Computed values

Measurements on undoped YCuO2 (phase not stated) find an optical gap of 3.5 eV. With r²SCAN+rVV10, we obtain for Br substituting for O in 2H-YCuO2 [P63/mmc] (1 in 16) a calculated widest gap near the Fermi level of 1.247 eV and a calculated gap between filled and empty levels of 0.376 eV. Calculations on a neutral Te vacancy (site 1 of 3) in SbGaTe3 [P-1] (30-atom cell) with r²SCAN+D3(BJ) yield a calculated widest gap near the Fermi level of 0.508 eV and a calculated gap between filled and empty levels of 0.508 eV. Calculations on a two-dimensional structure of BSe with TM yield a calculated widest gap near the Fermi level of 2.969 eV and a calculated gap between filled and empty levels of 2.969 eV. With DD-RSH-CAM, we obtain for a gallium dopant on an indium site (next to 4 P) in In4AlP3Sb2 [#119] (substitution level 1/12) a calculated widest gap near the Fermi level of 0.849 eV and a calculated gap between filled and empty levels of 0.849 eV. When undoped GaP (F-43m) is measured, the band gap is 2.26 eV (300 K). With M05-2X, we obtain for a palladium dopant on a gallium site in GaP (substitution level 1/27) (remark: doubtful: the k-mesh, or the interpolation on it, may be too coarse) a calculated widest gap near the Fermi level of 2.964 eV, a calculated gap between filled and empty levels of 2.964 eV, a net spin moment of the cell of 3 μB and a largest spin moment on one atom of 0.794 μB. With HISS, we obtain for a neutral Sc-on-V antisite in ScVCr2O6 [R3] (40-atom cell) a calculated widest gap near the Fermi level of 4.303 eV, a calculated gap between filled and empty levels of 4.303 eV, a net spin moment of the cell of 18 μB and a largest spin moment on one atom of 2.612 μB. Calculations on BaHfAs2O8 [P-3] with WC yield a calculated widest gap near the Fermi level of 4.186 eV and a calculated gap between filled and empty levels of 4.186 eV. Calculations on neutral hydrogen in an interstitial position in SrTeO4 [#88] (24-atom host supercell) with HSE yield a calculated widest gap near the Fermi level of 1.853 eV, a calculated gap between filled and empty levels of 1.429 eV, a net spin moment of the cell of 1 μB and a largest spin moment on one atom of 0.245 μB. With N12-SX, we obtain for CdGa2SiO6 [P-3m1] a calculated widest gap near the Fermi level of 2.346 eV and a calculated gap between filled and empty levels of 2.346 eV. Calculations on a neutral O interstitial in La4N2O3 [C2/m] (45-atom cell) with GGA-PBEsol yield a calculated widest gap near the Fermi level of 1.521 eV and a calculated gap between filled and empty levels of 1.521 eV.